With r2SCAN meta-GGA, we obtain for Ag2CuPS4 (space group I-4) a S_vib(50 K) of 52.0 J/(mol K), a S_vib(100 K) of 112.8 J/(mol K), a S_vib(200 K) of 208.0 J/(mol K), a S_vib(298 K) of 276.0 J/(mol K), a S_vib(600 K) of 407.2 J/(mol K) and a S_vib(1000 K) of 507.2 J/(mol K).
Calculations on Mg₂Ni₃Si Laves phase with r2SCAN meta-GGA yield a formation energy relative to the convex hull of 0.0 meV/atom, a cohesive energy (E_coh) of 4.12 eV atom⁻¹, an electronic DOS g(EF) of 0.37 per eV per atom, a γ_band of 5.22 mJ/(mol K²) and a crystal density of 5.41 g cm⁻³.
With r2SCAN with the coupling to phonons, we obtain for MnP-type rhodium germanide a linear specific heat coefficient at the r2SCAN level of 3.46 mJ/(mol K²). When it is measured, the Sommerfeld coefficient is 3.54 mJ/(mol K²) (below 6 K, from the heat capacity, on a polycrystal).
With PBEsol+DMFT, we obtain for Ta₄CoRu₇Al₄ (space group P4̄3m) an electronic specific heat coefficient of 17.79 mJ/(mol K²).
Calculations on LaNiAuAl₅ (space group Imm2) with r2SCAN meta-GGA yield a formation energy relative to the convex hull of 56 meV/atom, a cohesive energy (E_coh) of 4.34 eV atom⁻¹, an electronic DOS g(EF) of 0.29 per eV per atom, a γ_band of 5.44 mJ/(mol K²), a crystal density of 6.05 g cm⁻³ and a formation energy with SOC of -0.611 eV atom⁻¹.
Calculations on LaMo2C2 (space group I4/mmm) with PBEsol+DMFT yield an electronic specific heat coefficient of 7.675 mJ/(mol K²).
Calculations on the (010) surface of CrCo₂ (space group Cmcm) (12.8 Å slab) with PBEsol+DMFT yield an electronic specific heat coefficient of 22.329 mJ/(mol K²).
With r2SCAN meta-GGA, we obtain for CaC₂O₂N₂ (calcium cyanate) (space group R3c) a theoretical density at a temperature of 300 K of 2.63 g cm⁻³, a B_static of 64 GPa, a bulk modulus (0 K) of 61 GPa, a bulk modulus (300 K) of 58 GPa, a heat capacity at constant pressure (T = 300 K) of 96.6 J/(mol K) and a mass-specific heat capacity at 300 K of 0.781 J/(g K).
Calculations on Hf2TaMo3 (space group P4mm) with PBEsol+DMFT yield an electronic specific heat coefficient of 15.570 mJ/(mol K²).
Calculations on melt-quenched amorphous Hf₀.₇₈La₀.₂₂O₀.₈₇N₀.₆₈ with r2SCAN+rVV10 (remark: a learned potential made the glass) yield a S_vib(300 K) of 2.69 k_B per atom and a phonon zero-point energy of 63.2 meV/atom.
With r2SCAN meta-GGA, we obtain for LiTbO₂ (space group Pnma) a heat capacity at 50 K and constant volume of 11.6 J/(mol K), a heat capacity at 100 K and constant volume of 30.8 J/(mol K), a heat capacity at 200 K and constant volume of 62.8 J/(mol K), a heat capacity at 298 K and constant volume of 78.8 J/(mol K), a heat capacity at 600 K and constant volume of 93.6 J/(mol K) and a heat capacity at 1000 K and constant volume of 97.6 J/(mol K).
With a learned potential, harmonic, on a structure that the potential relaxed and DFT didn't, we obtain for scheelite-type scandium vanadate (ScVO4) an upper-to-lower edge frequency ratio of the lowest phonon band gap (machine-learning potential, 1 if no gap) of 1.28, an EZP (ML potential) of 75.9 meV/atom and a MLIP vibrational entropy S_vib at 298 K of 99.0 J/(mol K).